{"formula": "monoclinic Al2Cl8Sn", "sg": "C2/c", "xc": "r²SCAN+rVV10", "hole density of states mass [m_e]": 4.5, "effective density of valence states at 300 K [per cm³]": 2.4e+20, "distance to the next valence band [eV]": 0.09}
{"formula": "triclinic C8H8Cl2N4", "sg": "P-1", "xc": "r²SCAN+rVV10", "elastic constant (C45) [GPa]": -0.1, "elastic constant (C46) [GPa]": 0.7, "elastic constant (C56) [GPa]": 0.8}
{"formula": "orthorhombic Ba5SSe4", "sg": "Immm", "case": "V_Se center, Wyckoff position 4j (0.5, 0, 0.3)", "xc": "r²SCAN+rVV10 with HSE06 band edges", "remark": "further charges may be stable", "zero phonon line (hole capture at charge +1) [eV]": 1.55, "mean phonon energy (hole capture at charge +1) [meV]": 15}
{"formula": "hexagonal Nd2RhSi3", "sg": "P6/mmm", "xc": "DFT-r2SCAN", "reflectance (450 nm) [%]": 42, "reflectance (550 nm) [%]": 46, "reflectance (633 nm) [%]": 49, "reflectance (650 nm) [%]": 49}
{"formula": "Sc6Cu2Au", "sg": "Immm", "xc": "DFT-r2SCAN", "states at the Fermi level per eV per atom of its element (Sc 3d)": 0.85, "states at the Fermi level per eV per atom of its element (Cu 3d)": 0.074, "states at the Fermi level per eV per atom of its element (Au 5d)": 0.080}
{"formula": "monoclinic Ca4Hf4O11", "sg": "Pm", "xc": "DFT-r2SCAN", "rms displacement along one axis at 0 K (Ca) [Å]": 0.050, "rms displacement along one axis at 0 K (Hf) [Å]": 0.028, "rms displacement along one axis at 0 K (O) [Å]": 0.059}
{"formula": "monoclinic Al2(HPO3)3·4H2O", "sg": "P21", "xc": "DFT-r2SCAN", "shear modulus [GPa]": 20.2, "Young's modulus [GPa]": 50.7, "Poisson ratio": 0.26, "density [g/cm³]": 2.14, "hydrostatic bulk modulus [GPa]": 30.4, "universal anisotropy index": 3.3}
{"formula": "orthorhombic BrIn", "sg": "Cmcm", "xc": "r²SCAN+rVV10", "volume [Å³/atom]": 31.1, "measured": "volume 32.67 Å³/atom (diffraction)"}
{"formula": "trigonal Al2BP3", "sg": "P3m1", "case": "external pressure of 4.5 GPa", "xc": "PBE0", "calculated band gap [eV]": 2.31}
{"formula": "orthorhombic Au5Cs7O2", "sg": "Immm", "xc": "DFT-r2SCAN", "calculated least direct gap with spin-orbit coupling [eV]": 1.02}
{"formula": "monoclinic Al11CoLa", "sg": "C2/m", "xc": "DFT-r2SCAN", "field gradient Vzz (La) [×10²¹ V/m²]": -2.27, "field gradient's asymmetry (La)": 0.01, "quadrupole coupling size (La) [MHz]": 11.3, "highest NQR line (La) [MHz]": 2.42, "field gradient Vzz (Co) [×10²¹ V/m²]": 1.12, "field gradient's asymmetry (Co)": 0.78}
{"formula": "V2Sn3S10", "sg": "C2/m", "case": "on the lattice of V2Sn3Se10", "xc": "HSEsol", "calculated smallest direct gap [eV]": 0.581}
{"formula": "rhombohedral BeRb4Sb2", "sg": "R-3m", "case": "121Sb Mössbauer spectrum", "xc": "r²SCAN+rVV10", "isomer shift against InSb (Sb) [mm/s]": 1.09, "quadrupole coupling (Sb) [mm/s]": 1.31, "field gradient Vzz (Sb) [×10²¹ V/m²]": -2.98, "field gradient's asymmetry (Sb)": 0.00}
{"formula": "orthorhombic BrCu4S3", "sg": "Pmn21", "xc": "DFT-r2SCAN", "bulk modulus [GPa]": 74}
{"formula": "monoclinic Ag2RuSc8", "sg": "C2/m", "xc": "DFT-r2SCAN", "wavelength (dip in reflectance) [nm]": 400, "reflectance (dip in reflectance) [%]": 44}
{"formula": "monoclinic Cs2MgSTe2Zn", "sg": "Cm", "xc": "DFT (LDA)", "volume [Å³/atom]": 33.1}